The electron affinity of xenon is not positive, as its atom forms no stable anion. Cesium has an electron affinity of 46 kJ/mol. The electron affinity of barium is 14 kJ/mol. The element lanthanum has an electron affinity of 54 kJ/mol. For cerium, the electron affinity is 58 kJ/mol. Praseodymium's electron affinity is 11 kJ/mol.